Simulation summary

Sc2NbNi9 (P4/mmm, No. 123) by r2SCAN => magnetization M 0.0 Bohr magnetons per atom
ZrMn6Ge6 (P6/mmm, No. 191), 120° magnetically ordered state by PBEsol => magnetization M 0.0 Bohr magnetons per atom
Ti2Bi3Sb (Fmm2, No. 42) by r2SCAN => magnetization M 0.0 Bohr magnetons per atom
LaCe2AcN4 (P2/m, No. 10) by r2SCAN => magnetization M 0.0 Bohr magnetons per atom
ZrWSe4 (Pmmn, No. 59) by r2SCAN+rVV10 => magnetization M 0.0 Bohr magnetons per atom
NH4Fe(SO4)2 (R3) by r2SCAN+U+rVV10 => magnetization M 0.0 Bohr magnetons per atom
Sc2NbGe2 (P4/mbm, No. 127) by r2SCAN => magnetization M 0.0 Bohr magnetons per atom
Sr3Cr(BO3)3 (R-3, No. 148) by r2SCAN+U => magnetization M 0.2 Bohr magnetons per atom
V7Ge (Pm-3, No. 200) by r2SCAN+rVV10 => magnetization M 0.0 Bohr magnetons per atom
MnCo2Sn (Fm-3m, No. 225), +1.5% biaxial strain in (111), no Poisson relaxation by HSE06 => magnetization M 1.6 Bohr magnetons per atom [experiment: unstrained MnCo2Sn (Fm-3m): saturation moment per atom 1.27 μB (saturation magnetisation)]
TiNi2Pt8 (C2/m, No. 12) by r2SCAN => magnetization M 0.3 Bohr magnetons per atom
Ca2MgO3 (P-3m1, No. 164) by r2SCAN => magnetization M 0.0 Bohr magnetons per atom
Zn2GeS4 (I-4, No. 82) by r2SCAN => magnetization M 0.0 Bohr magnetons per atom
Rb4NaSnWO3F9 (R3m, No. 160) by r2SCAN => magnetization M 0.0 Bohr magnetons per atom
Ba6Sr3In (P21/m) by r2SCAN => magnetization M 0.0 Bohr magnetons per atom
Cs4GeTe4 (P-43n, No. 218) by r2SCAN+rVV10 => magnetization M 0.0 Bohr magnetons per atom